composition & method & unit cell volume [Å³] \\
\hline
CaPbF6 (Fm-3m, 32 atoms per cell, diffraction) & experiment & 608.9 \\
H8C2SIN (P21/c, Z = 4, 150 K, diffraction) & experiment & 619.5 \\